With r2SCAN+rVV10 shifted to the HSE06 gap, we obtain for C6H2N10O10 (space group P21/c) a refractive index for 589 nm light polarised at an angle of 45° to the a-axis of 1.74, an index of refraction along b at a wavelength of 589 nm of 1.80 and a refractive index at 16° from [001] at a wavelength of 589 nm of 1.94. With vdW-DF-C09, we obtain for PS (space group C2/c) an atomic volume of 21.1 Å^3/atom. In the lab, it shows a volume of 23.57 Å³/atom (diffraction). With r2SCAN with spin-orbit coupling, we obtain for In24Al8AsP31 (space group R3m) a linear-in-k spin-splitting parameter of the conduction band edge from r²SCAN of 0.00 eV Å, a proportion of Rashba-type spin texture at the CB edge calculated with r²SCAN of 0.00 % and a valley splitting at the valence band maximum (r2SCAN) of 0.000 meV. Calculations on MnVO3 (space group Cmcm) with r2SCAN+U yield a magnitude of CQ(V) of 9.72 MHz and a highest ν_NQR(V) of 2.08 MHz. Calculations on Sr2Co(OH)6 (space group P2_1/c) with r2SCAN+U yield a formation energy of -1.76 eV/atom. Calculations on TiS2(0001) on WSe2(0001) with r2SCAN+rVV10 with HSE06 band edges yield a valence band offset (TiS2 relative to WSe2) of -0.0306 eV and a conduction band offset (TiS2 relative to WSe2) of -0.832 eV. Calculations on Tl4HoEr3S8 (space group R-3m) with r2SCAN+rVV10 (remark: 4f levels left out) yield a formation energy relative to the convex hull of 0.0 meV per atom, a crystallographic density Dx of 7.17 g/cc and a formation enthalpy with spin-orbit coupling of -1.704 eV/atom. With DFT-r2SCAN, we obtain for Sc4Ag3 (space group I4/mmm) an unscreened Drude plasma frequency ħω_p of 3.52 eV, a lowest of the three principal unscreened plasma energies of 2.18 eV, a lowest volume plasmon energy Ep of 11.38 eV, an absorptance averaged over the solar spectrum in the opaque limit of 47 %, a visible light transmittance of a 10 nm film of 30 % and a width of the energy range where the principal components of Re ε differ in sign of 0.00 eV.